## cubic HfV₂O₇ (Pa3̄, no. 205)
DFT-r2SCAN results
Hf 5d orbital occupancy per atom: 1.6
centroid of the occupied Hf 5d PDOS (E_VBM = 0): -2.97 eV
V 3d orbital occupancy per atom: 2.9
centroid of the occupied V 3d PDOS (E_VBM = 0): -3.12 eV
O 2p orbital occupancy per atom: 4.8
centroid of the occupied O 2p PDOS (E_VBM = 0): -1.99 eV

## Tl₃PbCu₂F₉ (C2/m, no. 12)
r2SCAN shifted to the HSE06 gap results
lowest photon energy with direct absorption coefficient α_dir ≥ 1 μm⁻¹: 3.80 eV
calculated absorption threshold measured from the band-gap energy: 0.07 eV
lowest photon energy with direct absorption coefficient α_dir ≥ 10 μm⁻¹: 4.74 eV
direct contribution to the absorption coefficient at 589 nm: 0.00 per μm
ideal solar conversion efficiency of a 0.5 micron thick PV cell without phonon-assisted absorption: 0.2 %

## Ba₃SeS₂ (Immm, no. 71)
r2SCAN+rVV10 results
energy separation between the two highest valence bands: 0.00 eV

## Ba₄CuZn₂Si₂₀ (Ama2, no. 40)
DFT-r2SCAN results
formation energy from the elements: -0.27 eV atom⁻¹

## Ta₂Au (I4/mmm, no. 139)
DFT-r2SCAN results
imaginary dielectric function ε2 (interband only) at 3 eV: 15
imaginary dielectric function ε2 (interband only) at 5 eV: 12

## LiMg2NTe (P4/mmm)
PET-OMAD-S (machine-learned potential) results
lowest optical-branch frequency at the BZ center (negative for an imaginary mode): 141.1 1/cm
orientation-averaged phonon thermal conductivity at room temperature: 5.729 W m-1 K-1
phonon thermal conductivity perpendicular to the c-axis at room temperature: 6.600 W m-1 K-1
c-axis component of the lattice thermal conductivity tensor at room temperature: 3.988 W m-1 K-1
isotopically pure lattice thermal conductivity κ_pure at room temperature, averaged over x, y and z: 5.964 W m-1 K-1

## ordered Mg₀.₇₅Zn₀.₂₅Se₀.₂₅Te₀.₇₅ (R3m, no. 160)
r2SCAN+D3(BJ)-ATM results
formation energy from the elements: -1.00 eV atom⁻¹

## ordered Mg₀.₅Hg₀.₅SiAs₂ (Aem2, no. 39)
DFT-r2SCAN results
remark: doubtful
hole conductivity effective mass (directional harmonic mean): 0.216 m0

## C₁₂H₄F₄I₂N₂ (P1̄, no. 2)
DFT-HSE06 results
calculated minimum direct energy gap: 3.28 eV
calculated band-gap energy (incl. SOC): 3.13 eV
calculated lowest direct bandgap including spin-orbit interaction: 3.20 eV

## SrZnO₂ (Pnma, no. 62), Al_Zn center
r2SCAN with HSE06 band edges results
remark: further charges may be stable
(+1/0) thermodynamic transition level above the valence band edge: 3.82 eV
(+1/0) thermodynamic transition level below the conduction band edge: 0.03 eV

## Zr₈C₇O₂ (P3̄m1, no. 164)
DFT-r2SCAN results
crystallographic density Dx: 6.45 g/cc
crystal binding energy relative to isolated atoms: 7.58 eV atom⁻¹
N(EF): 0.096 per eV per atom

## Sc₁₂Cu₅Bi (Immm, no. 71)
DFT-r2SCAN results
PDOS(EF) of scandium 3d orbitals per eV per atom of Sc: 0.79
PDOS(EF) of copper 3d orbitals per eV per atom of Cu: 0.092
PDOS(EF) of bismuth 6s orbitals per eV per atom of Bi: 0.012
PDOS(EF) of bismuth 6p orbitals per eV per atom of Bi: 0.079

## BaVNiAs2 (I-4m2), spins 120° spiral
DFT-PBEsol results
⟨dNN⟩: 2.593 Å

## SrAu2Te2 (I41/amd)
r2SCAN+rVV10 results
mean atomic volume: 31.3 A^3/atom

## Hf₅Mn₄Cu (P4/mmm, no. 123)
DFT-r2SCAN results
Hf 5d orbital occupancy per atom: 3.2
centroid of the occupied Hf 5d PDOS (EF = 0): -2.11 eV
Mn 3d orbital occupancy per atom: 5.8
centroid of the occupied Mn 3d PDOS (EF = 0): -1.92 eV
Cu 3d orbital occupancy per atom: 9.6
centroid of the occupied Cu 3d PDOS (EF = 0): -3.57 eV

## KCdMnCl5 (C2/c)
r2SCAN+U+rVV10 results
distance to the convex hull: 51 meV atom⁻¹
crystallographic density Dx: 2.92 g/cc

## Rb₆BaCl₈ (Fm3̄m, no. 225)
DFT-HSE06 results
calculated energy gap: 6.46 eV

## Zn₃BeTe₄ (I4̄2m, no. 121), Zn_Te center
DD-RSH-CAM results
(+2/+1) thermodynamic transition level above the valence band edge: 0.95 eV
(+2/+1) thermodynamic transition level below the conduction band edge: 2.20 eV
(+1/0) thermodynamic transition level above the valence band edge: 1.25 eV
(+1/0) thermodynamic transition level below the conduction band edge: 1.90 eV
(0/-1) thermodynamic transition level above the valence band edge: 1.81 eV
(0/-1) thermodynamic transition level below the conduction band edge: 1.34 eV

## GdBi₂O₄Cl (P4/mmm, no. 123)
DFT-r2SCAN results
Vzz at the Cl nucleus: 0.19 ×10²¹ V/m²
asymmetry parameter of the electric field gradient at Cl: 0.00
Cl quadrupolar coupling magnitude: 0.375 MHz
Cl NQR frequency ν_NQR (highest line): 0.188 MHz

## Y₈PtSe₄S₃ (R3̄m, no. 166)
DFT-r2SCAN results
unscreened Drude plasma energy: 2.63 eV
lowest-energy plasmon: 16.63 eV
plasmonic figure of merit −ε′/ε″ at 633 nm: 0.24
solar absorptivity of the opaque material: 52 %
visible light transmittance of a 10 nm film: 56 %
width of the energy range where the principal components of Re ε differ in sign: 0.00 eV

## anhydrite II (CaSO₄)
DFT-r2SCAN results
remark: without LO-TO splitting
top zone-centre optical mode: 1152 1/cm
observed: highest zone-centre phonon = 1160 cm⁻¹ (Raman)

## LaYPt₂Ge₄ (Immm, no. 71)
DFT-r2SCAN results
lightness (L*): 74
color coordinate a*: 0.00
CIE 1976 b* coordinate: 0.00
CIE 1976 a,b chroma: 0.00

## TiGe (Pnma, no. 62)
PET-MAD-S 1.6 (machine-learned potential) results
lowest optical-branch frequency at the BZ center (negative for an imaginary mode): 104.3 1/cm

## K3CaCe2O6 (C2/m)
r2SCAN+U results
bulk/shear modulus ratio: 1.81
speed of sound (longitudinal): 5.55 km s⁻¹
transverse sound velocity: 3.13 km s⁻¹
average speed of sound: 3.48 km s⁻¹
Debye temperature (ΘD): 403 K
minimum lattice thermal conductivity κ_min: 0.99 W m-1 K-1